* Al₂SeS₂ (P3m1): HSE06+D3 net magnetic moment μ 0.00 μB per atom
* EuLuAuTe₃ (P2₁/m): r2SCAN+rVV10 net magnetic moment μ 1.16 μB per atom
* La₅Pt₂O₁₂ (C2/m): r2SCAN meta-GGA net magnetic moment μ 0.05 μB per atom
* Ti₂V₁₀Ga₃Sb (Pmmm): r2SCAN meta-GGA net magnetic moment μ 0.00 μB per atom
* EuNbO₄ (europium orthoniobate) (I4₁/a): r2SCAN meta-GGA net magnetic moment μ 1.00 μB per atom
* Ge₂Bi₅ (C2/m): r2SCAN+rVV10 net magnetic moment μ 0.00 μB per atom
* BaV(BO₃)₂ (R-3): r2SCAN+U (remark: the magnetic order is undecided) net magnetic moment μ 0.10 μB per atom
* Sc₅CoAg₄ (101) (P4/mmm), 9.6 Å film: DFT (PBEsol) net magnetic moment μ 0.01 μB per atom
* Sr₂Ag₅ScS₆ (C2/m): r2SCAN meta-GGA net magnetic moment μ 0.00 μB per atom
* Ti₂NbCN₂ (R-3m): r2SCAN meta-GGA net magnetic moment μ 0.00 μB per atom
* hexagonal iron germanide, -1.2% uniaxial strain along [1-100]: PBEsol+SOC net magnetic moment μ 0.69 μB per atom; vs measured: FeGe (P213): net moment 0.5 μB/atom (on a bulk sample)
* K₃Cu₃Sb₂ (R-3m): r2SCAN meta-GGA net magnetic moment μ 0.00 μB per atom